Compound  Symmetry  Case  observed  Functional  Cell volume per atom [Å³ per atom]
C6Cl4S4  P21/c  -1.2% uniaxial strain along [001]  -  HSE06+D3(BJ)  19.9
wurtzite BAs  -  -  BAs (F-43m): volume 13.63 Å³/atom (diffraction)  r²SCAN  13.7
RbLiSnCl6  P312  2 GPa  -  GGA-PBEsol  26.5
RbSbBrF3  P-1  -  volume 22.29 Å³/atom (diffraction)  HSE06+D3  21.7
Ba2Ag3Se2S2  I4/mmm  -  -  r²SCAN  25.2
ZrTi3Pd2  P4mm  -  -  r²SCAN  17.0
ScCo12B6  R-3m  -  -  r²SCAN  9.6
KAg2Cl3  Cmcm  -  -  r2SCAN+rVV10  27.7
Ba2Ag2ZnO2Te2  I4/mmm  -  -  LDA+U  20.4
YZr5Zn6  Immm  -  -  r²SCAN  18.9
Ba5Zn3  P4/mmm  -  -  r2SCAN+rVV10  40.0
BaSc2(SeO3)4  P-1  -  -  r2SCAN+rVV10  15.4
RbNb2PSe10  Pc  -  volume 26.83 Å³/atom (293 K, diffraction)  r2SCAN+rVV10  26.8
ZrPd2Al5  I4/mmm  -  -  r²SCAN  15.8
Ru2Ge3  P-4c2  6 GPa  Ru2Ge3 (P-4c2) at ambient pressure: volume 14.76 Å³/atom (diffraction)  HSE06  14.6
La2Co2Si3Ge3  Pmm2  superlattice period 1 + 1  -  GGA-PBEsol  17.2
Au2Ga2Te3Se  C2  -  -  SevenNet-l3i5 (machine-learned potential)  30.1
RbMgCrI6  P312  -  -  r²SCAN  42.7
Nb4CrMoB4  P4/m  -  -  r²SCAN  11.8
CuMg2InS4  I-42m  -  -  r2SCAN+rVV10  21.7
PdSb4  P21/c  -  -  r2SCAN+rVV10  26.3
SbTe5  P2/m  -  -  rev-vdW-DF2  32.5
CrPt2Pd  P4/mmm  -  -  MACE-MPA-0 (machine-learned potential)  15.1
VMnGa  I4mm  -  -  SCAN+rVV10  12.3
AlBNP  Pmc21  -  -  PET-OMat-S+D3(BJ) (machine-learned potential)  11.4
Ni2AuIn  P4/mmm  -  -  AM05  14.1
spinel Si3N4  -  +1.6% [001] uniaxial strain  unstrained Si3N4 (P63/m): volume 10.40 Å³/atom (295 K, diffraction)  r²SCAN  8.3
RbSrMg4  F-43m  -  -  mBEEF  33.8
CaNiGe  P4/nmm  -  -  r²SCAN  19.1
MgBr2·2H2O  C2/m  -  -  r2SCAN+rVV10  14.0
CaNi2In9  P6/mmm  -  -  r²SCAN  23.3
B6P2AsSb3  P3m1  -  -  HISS  14.8